Calculations on TiSBr (P3m1) (double counting: following, kelvin: 600) with PBEsol+DMFT at 600 K yield a relative DMFT spectral weight of the magnetic ions at the poorer gap edge (taken as 0 for no gap or a gap set by a wide band) of 0.0 % and an electronic heat capacity coefficient by DMFT of 27.3 mJ/(mol K²).
Calculations on ilmenite-type MgSnO$_{3}$ (R$\bar{3}$) with PBEsol yield a lowest zone-centre optic mode frequency (negative when imaginary) of 153.7 cm^-1, a directionally averaged linear coefficient of thermal expansion (CTE) at 300 K of 7.627 ppm/K, a mean Gruneisen parameter ⟨γ⟩ (300 K) of 1.241, a C$_{p}$ at 300 K of 95.40 J/(mol K) and a S at 298.15 K of 83.55 J/(mol K).
Calculations on Ti2CS (P63/mmc) with PET-OMAD, quasi-harmonic to first order, at constant pressure (on a structure that the potential relaxed and DFT didn't) yield a MLIP-predicted specific heat at constant pressure at 300 K of 78.8 J/(mol K).
Calculations on Mg$_{6}$BiSb$_{3}$ (Cm) with PET-OMAD-S (machine-learned potential) yield a directionally averaged linear coefficient of thermal expansion (CTE) at 300 K of 22.92 ppm/K, a mean Gruneisen parameter ⟨γ⟩ (300 K) of 1.948, a C$_{p}$ at 300 K of 247.0 J/(mol K) and a S at 298.15 K of 390.1 J/(mol K).
Calculations on rock-salt TaC (Fm-3m) (at 5 GPa) with PBEsol yield a directionally averaged linear coefficient of thermal expansion (CTE) at 300 K of 4.870 ppm/K, a mean Gruneisen parameter ⟨γ⟩ (300 K) of 1.910, a C$_{p}$ at 300 K of 36.82 J/(mol K) and a S at 298.15 K of 40.46 J/(mol K). When TaC (B1 (NaCl), Fm-3m) at ambient pressure is measured, the linear thermal expansion coefficient is 6.3 10⁻⁶/K (MC_x). When TaC (Fm-3m) at ambient pressure is measured, the heat capacity is 8.79 cal/(mol K) (298 K) and the standard entropy is 10.1 cal/(mol K) (298 K).
Calculations on KLu$_{2}$F$_{7}$ (Cmmm) with PBEsol, harmonic yield a ratio of upper to lower edge frequency of the lowest phonon band gap (PBEsol, 1 if no gap) of 1, a PBEsol zero-point energy of 43.5 meV per atom, a phonon entropy at 298 K calculated with the PBEsol functional of 277 J/(mol K) and a PBEsol harmonic phonon heat capacity C$_{V}$ at 298 K of 220 J/(mol K).
Calculations on Ce$_{3}$TiBi$_{5}$ (P6$_{3}$/mcm) with a learned potential, quasi-harmonic to first order, at constant pressure, on a structure that the potential relaxed and DFT didn't yield a MLIP-predicted specific heat at constant pressure at 300 K of 225.0 J/(mol K).
Calculations on O3-NaCoO2 (R-3m) with LDA yield a lowest zone-centre optic mode frequency (negative when imaginary) of 211.2 cm^-1, a directionally averaged linear coefficient of thermal expansion (CTE) at 300 K of 9.256 ppm/K, a linear thermal expansivity normal to the c-axis at 300 K of 6.173 ppm/K, a linear thermal expansivity along c at 300 K of 15.42 ppm/K, a mean Gruneisen parameter ⟨γ⟩ (300 K) of 1.363 and a C$_{p}$ at 300 K of 73.68 J/(mol K). When it is measured, the linear thermal expansion coefficient is 9.8 10⁻⁶/K (O3-type layered, powder, in the basal plane, 300 K, temperature-dependent synchrotron XRD) and the linear thermal expansion coefficient is 17.1 10⁻⁶/K (O3-type layered, powder, along c, 300 K, temperature-dependent synchrotron XRD).
Calculations on cubic Laves phase CaNi$_{2}$ (double counting: fixed, kelvin: 600) with PBEsol+DMFT at 600 K with a fixed double counting, paramagnetic yield a gap in the paramagnetic DMFT spectral function of 0.0 eV, an effective mass enhancement from dynamical mean-field theory of 1.5, a coefficient of the T-linear electronic heat capacity per formula unit in DMFT of 10.8 mJ/(mol K²), a largest persistent on-site moment along one axis in the paramagnetic DMFT solution of 0.1 Bohr magnetons and a max. local √⟨m_z²⟩ (DMFT) of 0.95 Bohr magnetons. In experiments on CaNi2 (Fd-3m), the band gap is 0 eV (a metal, no gap) and the Sommerfeld coefficient is 18 mJ/(mol K²) (by relaxation calorimetry, on a single crystal).
Calculations on Zr$_{4}$C$_{3}$N (Pm$\bar{3}$m) with PET-OMAD-S (machine-learned potential) yield a directionally averaged linear coefficient of thermal expansion (CTE) at 300 K of 6.231 ppm/K, a mean Gruneisen parameter ⟨γ⟩ (300 K) of 1.634, a C$_{p}$ at 300 K of 153.28 J/(mol K) and a S at 298.15 K of 137.44 J/(mol K).
Calculations on Nb with PBEsol yield a directionally averaged linear coefficient of thermal expansion (CTE) at 300 K of 7.355 ppm/K, a mean Gruneisen parameter ⟨γ⟩ (300 K) of 1.713, a C$_{p}$ at 300 K of 25.09 J/(mol K) and a S at 298.15 K of 35.58 J/(mol K). Measurements on it find a linear thermal expansion coefficient of 7 10⁻⁶/K (bcc, 273 to 373 K), a Grüneisen parameter of 1.6 (298 K), a heat capacity of 24.5 J/(mol K) (298 K) and a standard entropy of 36.4 J/(mol K) (bcc, 298.15 K).
With PBEsol, we obtain for Al4Sb3P (P-43m) a directionally averaged linear coefficient of thermal expansion (CTE) at 300 K of 3.899 ppm/K, a mean Gruneisen parameter ⟨γ⟩ (300 K) of 0.508, a C$_{p}$ at 300 K of 179.20 J/(mol K) and a S at 298.15 K of 242.56 J/(mol K).
Calculations on ordered Sc$_{0.5}$Al$_{0.5}$N (R3m) with PET-OMAD-S (machine-learned potential) yield a S at 298.15 K of 27.10 J/(mol K).
Calculations on KYS$_{2}$ (R$\bar{3}$m) with PBEsol yield a S at 298.15 K of 126.80 J/(mol K).
With PBEsol, harmonic, at constant volume, we obtain for CsCaLaTe$_{3}$ (Cmcm) (element: Cs) a PBEsol harmonic phonon heat capacity C$_{V}$ at 298 K of 146.4 J/(mol K).
With PBEsol, harmonic, at constant volume, we obtain for TaO$_{2}$I (Cmcm) a PBEsol harmonic phonon heat capacity C$_{V}$ at 298 K of 82.0 J/(mol K).
Calculations on Ni$_{3}$PtAl$_{4}$ (Im$\bar{3}$m) with PBEsol yield a directionally averaged linear coefficient of thermal expansion (CTE) at 300 K of 12.40 ppm/K, a mean Gruneisen parameter ⟨γ⟩ (300 K) of 2.195, a C$_{p}$ at 300 K of 187.28 J/(mol K) and a S at 298.15 K of 231.44 J/(mol K).
With PET-OMAD-S (machine-learned potential), we obtain for InB3N4 (P-43m) a directionally averaged linear coefficient of thermal expansion (CTE) at 300 K of 4.861 ppm/K, a mean Gruneisen parameter ⟨γ⟩ (300 K) of 1.380, a C$_{p}$ at 300 K of 110.80 J/(mol K) and a S at 298.15 K of 76.832 J/(mol K).
With PBEsol, harmonic, at constant volume, we obtain for CsCl-type ErAu a PBEsol harmonic phonon heat capacity C$_{V}$ at 298 K of 49.2 J/(mol K).
With PET-OMAD-S (machine-learned potential), we obtain for LiRhGa2 (Fm-3m) a lowest zone-centre optic mode frequency (negative when imaginary) of 161.6 cm^-1, a directionally averaged linear coefficient of thermal expansion (CTE) at 300 K of 16.07 ppm/K, a mean Gruneisen parameter ⟨γ⟩ (300 K) of 1.971, a C$_{p}$ at 300 K of 93.40 J/(mol K) and a S at 298.15 K of 125.60 J/(mol K).
Calculations on ZnTe (F-43m) (at 1.5 GPa) with PBEsol yield a C$_{p}$ at 300 K of 48.12 J/(mol K) and a S at 298.15 K of 80.90 J/(mol K). As measured, ZnTe (cubic, F-43m) at ambient pressure has a heat capacity of 51 J/(mol K) (300 K). As measured, ZnTe (zincblende, F-43m) at ambient pressure has a standard entropy of 77.8 J/(mol K) (298 K).
With r2SCAN, harmonic, we obtain for NaInTe2 (I4/mcm) (element: Na) a first phonon band gap edge ratio from r2SCAN (upper/lower, 1 when there is no gap) of 1, a ZPVE (r²SCAN) of 17.0 meV per atom, a vibrational entropy S$_{vib}$ at 298 K (r2SCAN) of 197.6 J/(mol K), a harmonic phonon specific heat C$_{ph}$ at 298 K using the r2SCAN functional of 97.6 J/(mol K) and a mean vibration frequency of sodium atoms with the r²SCAN meta-GGA of 75 cm^-1.
With harmonic phonons (r2SCAN+U, with PBEsol+U's Born charges), we obtain for ZnCo(PO$_{4}$)(OH) (P$\bar{1}$) a vibrational contribution to the entropy at T = 298 K from r2SCAN with a Hubbard U correction of 151.2 J/(mol K), a r2SCAN+U frequency of the lowest cell-doubling zone-boundary phonon (imaginary modes listed as negative) of 37 cm^-1, a ratio of upper to lower edge of the lowest phonon band gap (r2SCAN+U, 1 if no gap) of 1.06, a r2SCAN+U maximum zone-center phonon frequency without the nonanalytic correction of 3592 cm^-1, a largest imaginary phonon frequency (r2SCAN+U, reported as negative, 0 if none) of 0 cm^-1 and a r2SCAN+U frequency of the lowest zone-center optical mode (imaginary reported as negative) of 87 cm^-1.
Calculations on Mg$_{2}$Ir$_{5}$BeB$_{2}$ (P4/mbm) with PBEsol, quasi-harmonic to first order, at constant pressure, with the electrons' part, if any yield a PBEsol specific heat at constant pressure at 300 K of 218 J/(mol K).